Q: What does r2SCAN give for Ru₃Nb₂Sc (P3̄m1)?
A: The mean atomic volume is 15.8 Å³/atom.

Q: What does HSE06@PBE give for HgSrO₂ (R3̄m) (+1.5% biaxial strain parallel to (0001))?
A: The theoretical lowest direct band-gap energy E_dir is 4.410 eV.

Q: What does r2SCAN, from the Fermi surface give for Th₅Si₃ (P6₃/mcm)?
A: The mean free-carrier plasma frequency ω_pl is 2.82 eV.

Task: estimate the r2SCAN result for RuLuB₂ (Pnma).
Answer: signed spin polarisation of the current (majority +, minority −) 0.0 %, min. plasma freq. over all directions 1.98 eV, largest principal plasma frequency 2.20 eV, ρ × λ 22.4 10⁻¹⁶ Ω m², best-axis ρλ product 20.5 10⁻¹⁶ Ω m² and ρ_0λ along the worst transport axis 24.7 10⁻¹⁶ Ω m²

Task: estimate the the Hubbard-I limit (on PBEsol, with multiplets scaled to measurement) result for CeRhCu (Pnma).
Answer: f-ion valence in the Hubbard-I approximation 3 and energy to transfer an electron from the valence band to the f shell (Hubbard-I) 4.4 eV

Q: What does PBEsol give for CaLiC₂N (C2/m)?
A: The theoretical minimum direct band gap is 2.31 eV.

Task: estimate the PBE+D3(BJ) result for a 2D form of TaSe₂ (P6₃/mmc) (2L).
Answer: cleavage energy 0.62 J m⁻²

Q: What does PET-OMAD-S (machine-learned potential) give for ordered TiGe₀.₅Si₁.₅ (Aem2)?
A: The heat of formation is -0.43 eV per atom.

Q: What does r2SCAN+rVV10 give for Cu₂La₃Si₄ (P6̄2m)?
A: The density ρ is 5.69 g/cm³, the cohesive energy E_c is 5.25 eV per atom and the electronic DOS g(E_F) is 0.35 per eV per atom.

Q: What does r2SCAN with spin-orbit coupling give for Ca₂GeI₆ (R3̄)?
A: The r2SCAN+SOC band gap is 3.41 eV.

Task: estimate the r2SCAN result for AuNaS₂ (P4̄2₁m).
Answer: theoretical VBM–CBM gap 1.37 eV

Task: estimate the PBE result for hcp Ca (initially HCP).
Answer: basal-plane ρλ 26.51 10⁻¹⁶ Ω m² and out-of-plane (c-axis) ρλ product 16.04 10⁻¹⁶ Ω m²

Q: What does r2SCAN give for delta-AlLiO₂?
A: The mean atomic volume is 7.8 Å³/atom.
Measurements on AlLiO2 (P41212) find a volume of 10.43 Å³/atom (345 K, diffraction).

Q: What does PBE give for Sn₂AuBaGe (I4mm)?
A: The density ρ is 7.88 g/cm³, the signed distance to the hull of all other phases (positive above) is 6 meV per atom, the cohesive energy E_c is 3.50 eV per atom and the electronic DOS g(E_F) is 0.25 per eV per atom.

Q: What does r2SCAN give for Ga₂Co₄WZr (R3̄m)?
A: The density ρ is 10.27 g/cm³, the signed distance to the hull of all other phases (positive above) is 12 meV per atom, the cohesive energy E_c is 5.05 eV per atom and the electronic DOS g(E_F) is 0.20 per eV per atom.

Q: What does HSE06 give for PbSeO3 (P21/m)?
A: The theoretical VBM–CBM gap is 4.02 eV.
Experimentally, it has a band gap of 3.17 eV.

Q: What does PBE+D3(BJ) give for Ga replacing Si (site 4 of 4) in SnSi₄C₃Ge₂ (Cm) (site fraction 1/12) (remark: doubtful: it includes the strain energy of another functional's geometry)?
A: The substitutional energy is 0.19 eV.

Task: estimate the r2SCAN+rVV10 result for Na₄H₂Cl (R3̄m).
Answer: heat of formation -0.71 eV per atom

Q: What does r2SCAN give for IrBe3 (C2/m)?
A: The density ρ is 9.55 g/cm³, the signed distance to the hull of all other phases (positive above) is -13 meV per atom, the cohesive energy E_c is 5.17 eV per atom and the electronic DOS g(E_F) is 0.04 per eV per atom.

Q: What does r2SCAN+rVV10 with independent particles and HSE06's gap give for In₂TeCl₆ (Fm3̄m) (gap: HSE06, wavelength: 589, thickness: 500)?
A: The ε_∞ (IPA) is 5.16.

Q: What does r2SCAN give for ordered Sr₀.₅Ca₀.₅Os₂As₂ (Cmmm)?
A: The modulus of rigidity (G) is 35 GPa and the elastic modulus is 90 GPa.

Q: What does PBEsol, quasi-harmonic to first order give for ordered K₀.₅Na₀.₅TmPb₂ (P4/mmm)?
A: The orientationally averaged linear TEC α at T = 300 K (GGA-PBEsol) is 24.6 ppm/K and the mode-averaged Grüneisen parameter at 300 K calculated with the PBEsol functional is 1.72.

Q: What does PBE give for LiP (P2₁/c)?
A: The density ρ is 2.01 g/cm³, the signed distance to the hull of all other phases (positive above) is -13 meV per atom and the cohesive energy E_c is 3.09 eV per atom.
In experiments on it, the density is 2.022 g/cm³ (LiAs type, single crystal, X-ray density, X-ray diffraction).

Q: What does r2SCAN+rVV10 give for PtSeS (C2/m)?
A: The density ρ is 8.36 g/cm³, the signed distance to the hull of all other phases (positive above) is 8 meV per atom and the cohesive energy E_c is 4.40 eV per atom.